{"compound": "tetragonal InNbHf2C", "space_group": "P4/mmm", "method": "r²SCAN", "average volume per atom [A^3/atom]": 17.7}
{"compound": "tetragonal SnCe2LaO", "space_group": "P4/mmm", "method": "SevenNet-0 (machine-learned potential)", "average volume per atom [A^3/atom]": 24.4}
{"compound": "cubic GeC2N4", "space_group": "Pn-3m", "method": "MACE-MPA-0 (machine-learned potential)", "average volume per atom [A^3/atom]": 24.2}
{"compound": "TaRh2Al3", "space_group": "P4/mmm", "method": "GGA-PBEsol", "average volume per atom [A^3/atom]": 14.2}
{"compound": "tetragonal W3NbTa", "space_group": "I4mm", "method": "r²SCAN", "average volume per atom [A^3/atom]": 16.6}
{"compound": "monoclinic C21H15FO2", "space_group": "P21", "method": "r2SCAN+rVV10", "average volume per atom [A^3/atom]": 9.5}
{"compound": "trigonal La2SiBr2", "space_group": "P-3m1", "method": "r2SCAN+rVV10", "average volume per atom [A^3/atom]": 33.2}
{"compound": "cubic SiGe", "space_group": "I213", "method": "r²SCAN", "average volume per atom [A^3/atom]": 19.6}
{"compound": "Mg2Al2O5", "space_group": "C2/m", "method": "r²SCAN", "average volume per atom [A^3/atom]": 9.3}
{"compound": "tetragonal CO2", "space_group": "P42/mnm", "method": "HSE06+D3", "average volume per atom [A^3/atom]": 15.1, "measured": "CO2 (Pa-3): volume = 14.82 Å³/atom (150 K, diffraction)"}
{"compound": "monoclinic C17H17N3O2", "space_group": "Pc", "method": "r2SCAN+rVV10", "average volume per atom [A^3/atom]": 9.0}
{"compound": "hexagonal Ga2Gd", "space_group": "P6/mmm", "method": "r²SCAN", "average volume per atom [A^3/atom]": 21.3, "measured": "volume = 21.30 Å³/atom (diffraction)"}
{"compound": "monoclinic InGaBAlAs4", "space_group": "Pm", "method": "r²SCAN", "average volume per atom [A^3/atom]": 21.7}
{"compound": "SrRuZn3", "space_group": "C2/m", "method": "r²SCAN", "average volume per atom [A^3/atom]": 19.5}
{"compound": "antifluorite Li2Se", "space_group": "Fm-3m", "method": "GGA-PBEsol", "average volume per atom [A^3/atom]": 17.5, "measured": "volume = 18.05 Å³/atom (diffraction)"}
{"compound": "rhombohedral CuLi4At5", "space_group": "R3m", "method": "r2SCAN+rVV10", "average volume per atom [A^3/atom]": 33.9}
{"compound": "tetragonal InMgCu2Ag2Sc2", "space_group": "P-4m2", "method": "GGA-PBEsol", "average volume per atom [A^3/atom]": 17.2}
{"compound": "cubic In7Pt3", "space_group": "Im-3m", "method": "r²SCAN", "average volume per atom [A^3/atom]": 21.5, "measured": "volume = 20.95 Å³/atom (293 K, diffraction)"}
{"compound": "MgCd5Hg2Se8", "space_group": "Cm", "method": "r²SCAN", "average volume per atom [A^3/atom]": 28.7}
{"compound": "monoclinic Cu6NaKS4", "space_group": "Cm", "method": "r2SCAN+rVV10", "average volume per atom [A^3/atom]": 16.8}
{"compound": "triclinic Ru4Fe2Y3", "space_group": "P-1", "method": "r²SCAN", "average volume per atom [A^3/atom]": 17.4}
{"compound": "trigonal MgCa2O3", "space_group": "P-3m1", "method": "GGA-PBEsol", "average volume per atom [A^3/atom]": 12.1}
{"compound": "orthorhombic PdIrLa2Si4", "space_group": "Amm2", "method": "r²SCAN", "average volume per atom [A^3/atom]": 19.6}
{"compound": "tetragonal CuCaSi3", "space_group": "I4mm", "method": "PET-MAD-S 1.6 (machine-learned potential)", "average volume per atom [A^3/atom]": 16.8}
{"compound": "monoclinic Hg30GdLiSe8S24", "space_group": "Cm", "method": "r2SCAN+rVV10", "average volume per atom [A^3/atom]": 26.0}
{"compound": "rhombohedral KNS3", "space_group": "R3m", "method": "PET-MAD-S 1.6 (machine-learned potential)", "average volume per atom [A^3/atom]": 24.7}
{"compound": "Pd7Hg", "space_group": "Fm-3m", "method": "GGA-PBEsol", "average volume per atom [A^3/atom]": 15.1}
{"compound": "monoclinic AgNaBeSiSe4", "space_group": "C2", "method": "GGA-PBEsol", "average volume per atom [A^3/atom]": 22.5}
{"compound": "orthorhombic Pt7Ni5", "space_group": "Cmmm", "method": "r²SCAN", "average volume per atom [A^3/atom]": 13.6}
{"compound": "rhombohedral Dy3Rb3TeS8", "space_group": "R-3m", "method": "r2SCAN+rVV10", "average volume per atom [A^3/atom]": 28.3}
{"compound": "trigonal Ga2InN2As", "space_group": "P3m1", "system": "at 5 GPa", "method": "PET-OMat-S (machine-learned potential)", "average volume per atom [A^3/atom]": 16.0}
{"compound": "trigonal TaAgS3", "space_group": "P31", "method": "r²SCAN", "average volume per atom [A^3/atom]": 21.7, "measured": "TaAgS3 (Cmc21): volume = 18.39 Å³/atom (diffraction)"}